NaPdPS4 (I4/mcm, Z = 4, X-ray diffraction) was studied experimentally, and its cell volume V equals 653 Å³. As measured, BaSnO3 (cubic perovskite, Pm-3m, Z = 1) is found to have a cell volume V of 70 Å³. As measured, Na2Si2O5 (P21/c, Z = 4, diffraction) is found to have a cell volume V of 471 Å³. MgTiO3 (geikielite, R-3, hexagonal axes, Z = 6) was studied experimentally, and its cell volume V equals 310 Å³. RbI (Fm-3m, Z = 4) was studied experimentally, and its cell volume V equals 389 Å³. Na3ErCl6 (P21/c, Z = 2, diffraction) was studied experimentally, and its cell volume V equals 504 Å³. As measured, HBr (Cmc21, Z = 4, diffraction) is found to have a cell volume V of 187 Å³. Ag3Sb (Pmm2, Z = 1, diffraction) was studied experimentally, and its cell volume V equals 76 Å³. As measured, NbC (cubic, Fm-3m, 8 atoms per cell) is found to have a cell volume V of 89 Å³. As measured, VRu (tetragonally distorted CsCl type, P4/mmm, Z = 1) is found to have a cell volume V of 27 Å³. As measured, LiMgAs (MgAgAs type, F-43m, 12 atoms per cell) is found to have a cell volume V of 236 Å³. GdAg (CsCl type, Pm-3m, 2 atoms per cell, X-ray diffraction) was studied experimentally, and its cell volume V equals 49 Å³. As measured, Rb2MnCl4 (K2NiF4 type, I4/mmm, 14 atoms per cell, single crystal, X-ray diffraction) is found to have a cell volume V of 412 Å³. As measured, Cs2CeCl6 (P-3m1, Z = 1, diffraction) is found to have a cell volume V of 292 Å³. ZnSnP2 (I-42d, Z = 4, powder XRD) was studied experimentally, and its cell volume V equals 362 Å³. As measured, C7H7MnN7O (Cc, Z = 4, 100 K, diffraction) is found to have a cell volume V of 1010 Å³. As measured, SnGd3C (cubic antiperovskite, Pm-3m, 5 atoms per cell) is found to have a cell volume V of 120 Å³. As measured, Cu5Zn8 (γ (D8_2), I-43m, 52 atoms per cell) is found to have a cell volume V of 695 Å³. As measured, Ba3AlF9 (Pnc2, 104 atoms per cell, diffraction) is found to have a cell volume V of 1630 Å³. As measured, Eu2VO4 (I4/mmm, Z = 2, diffraction) is found to have a cell volume V of 185 Å³. CsAuI3 (I4/mmm, Z = 4, 297 K, diffraction) was studied experimentally, and its cell volume V equals 830 Å³. As measured, Na3TlO2 (Pnma, 24 atoms per cell, diffraction) is found to have a cell volume V of 412 Å³. As measured, HoB2Ru3 (P6/mmm, 6 atoms per cell, diffraction) is found to have a cell volume V of 78 Å³. As measured, Te3As2 (C2/m, 20 atoms per cell, 300 K, diffraction) is found to have a cell volume V of 567 Å³.